formula & space group & functional & result & observed \\
\hline
In$_{3}$CrF$_{6}$ & Fm$\bar{3}$m & r²SCAN+U & Néel temperature 1.9 K; mean-field ordering temperature 3.2 K; Weiss temperature -9.9 K; width of the magnon spectrum 1.1 meV & - \\
Hf2FeAu & P4/mmm & r²SCAN & Néel temperature 711 K; mean-field ordering temperature 945 K; Weiss temperature 757 K; width of the magnon spectrum 374 meV & - \\
Ba$_{2}$MnZrSe$_{5}$ & Cmc2$_{1}$ & r²SCAN & Néel temperature 25 K; mean-field ordering temperature 138 K; Weiss temperature -137 K; width of the magnon spectrum 15 meV; fastest spin-wave speed 9.3 km/s & - \\
RbMn(NO2)3 & R3 & r²SCAN+U & Néel temperature 3.3 K; mean-field ordering temperature 5.3 K; Weiss temperature -7.9 K; width of the magnon spectrum 0.59 meV; fastest spin-wave speed 0.28 km/s; slowest spin-wave velocity v$_{sw}$ 0.14 km/s & - \\
CsGdZnTeSe2 & Cmcm, No. 63 & r²SCAN+rVV10 & Néel temperature 4.2 K; mean-field ordering temperature 10 K; Weiss temperature -10 K; width of the magnon spectrum 0.74 meV; fastest spin-wave speed 0.43 km/s & - \\
BaMnGa3 & Pm-3m & r²SCAN & Néel temperature 1180 K; mean-field ordering temperature 1520 K; Weiss temperature -994 K; width of the magnon spectrum 489 meV; fastest spin-wave speed 190 km/s & - \\
LaCo2In5 & Immm & r²SCAN & Néel temperature 136 K; mean-field ordering temperature 199 K; width of the magnon spectrum 161 meV & - \\
CeAuBr6 & C2/m & r²SCAN+rVV10 & Néel temperature 32 K; mean-field ordering temperature 47 K; Weiss temperature -34 K; width of the magnon spectrum 28 meV & - \\
Zr$_{3}$Co$_{2}$CuAl$_{3}$ & P$\bar{6}$2m & r²SCAN & Néel temperature 474 K; mean-field ordering temperature 670 K & - \\
Rb$_{2}$CeCoO$_{4}$ & I$\bar{4}$ & r²SCAN+U & Néel temperature 2.6 K; mean-field ordering temperature 4.0 K; Weiss temperature -8.1 K; width of the magnon spectrum 1.0 meV; fastest spin-wave speed 0.63 km/s; slowest spin-wave velocity v$_{sw}$ 0.28 km/s & - \\
Cs$_{2}$ReClF$_{5}$ & I4mm & r²SCAN & Néel temperature 2.4 K; mean-field ordering temperature 3.2 K; Weiss temperature -3.4 K; width of the magnon spectrum 0.55 meV; fastest spin-wave speed 0.36 km/s; slowest spin-wave velocity v$_{sw}$ 0.29 km/s & - \\
K$_{2}$WCl$_{4}$F$_{2}$ & C2/m & r²SCAN+U+rVV10 & Néel temperature 3.6 K; mean-field ordering temperature 12 K; Weiss temperature -12 K; width of the magnon spectrum 3.2 meV; fastest spin-wave speed 3.2 km/s & - \\
MgNi$_{2}$TeO$_{6}$ & P2$_{1}$/c & r²SCAN+U & Néel temperature 15 K; mean-field ordering temperature 25 K; Weiss temperature -16 K; width of the magnon spectrum 7.2 meV; fastest spin-wave speed 2.9 km/s; slowest spin-wave velocity v$_{sw}$ 0.89 km/s & - \\
TlAg$_{2}$OsCl$_{8}$ & P$\bar{1}$ & r²SCAN+rVV10 & Néel temperature 99 K; mean-field ordering temperature 137 K; Weiss temperature -102 K; width of the magnon spectrum 27 meV; fastest spin-wave speed 15 km/s; slowest spin-wave velocity v$_{sw}$ 11 km/s & - \\
GaHfMoO6 & P42nm & r²SCAN+U & Néel temperature 13 K; mean-field ordering temperature 23 K; Weiss temperature -28 K; width of the magnon spectrum 14 meV; fastest spin-wave speed 9.1 km/s; slowest spin-wave velocity v$_{sw}$ 3.5 km/s & - \\
FeVMoO$_{7}$ & P$\bar{1}$ & r²SCAN+U & Néel temperature 3.0 K; mean-field ordering temperature 14 K; Weiss temperature -29 K; width of the magnon spectrum 2.0 meV; fastest spin-wave speed 0.92 km/s & Néel temperature = 10.8 K \\